Computed values

Within hybrid DFT (HSE06), BaTaAs2 in P63/mmc, hexagonal (remark: doubtful: it includes the strain energy of another functional's geometry) is found to have a ΔH_f of -0.78 eV/atom.
Within DFT (PBE), half-Heusler YNiSb is found to have a ΔH_f of -0.91 eV/atom.
Within rev-vdW-DF2, Pd2Ni4ZnCd5 in I4/mmm, tetragonal (remark: doubtful: it includes the strain energy of another functional's geometry) is found to have a ΔH_f of -0.13 eV/atom.
Within DFT (r2SCAN), Ba5Zn2Sn in I4/mcm, tetragonal is found to have a ΔH_f of -0.36 eV/atom.
Within DFT (r2SCAN), Ca8PdAg2 in Cm is found to have a ΔH_f of -0.21 eV/atom.
Within rVV10, V4I5Br3 in Cm, monoclinic (remark: not the ground state) is found to have a ΔH_f of -0.89 eV/atom.
Ba2CaRuO6 in I4/m, tetragonal was studied in MACE-MPA-0 (machine-learned potential) (remark: not the ground state), where its ΔH_f equals -2.32 eV/atom.
Within hybrid DFT (HSE06), pyrochlore dysprosium stannate is found to have a ΔH_f of -2.67 eV/atom. In the lab, it shows a formation enthalpy of -3072 kJ/mol (drop solution calorimetry with the oxides' enthalpies).
Cs5AuI4 in I4/mmm, tetragonal was studied in DFT (r2SCAN), where its ΔH_f equals -1.57 eV/atom.
Y2ZnGe in P21/m, monoclinic was studied in DFT (r2SCAN), where its ΔH_f equals -0.72 eV/atom.
Within DFT (r2SCAN), MoGaAl4 in P6322, hexagonal is found to have a ΔH_f of -0.19 eV/atom.
Within DFT (r2SCAN), V3ON3 in I-4, tetragonal (no spin) is found to have a ΔH_f of -1.41 eV/atom.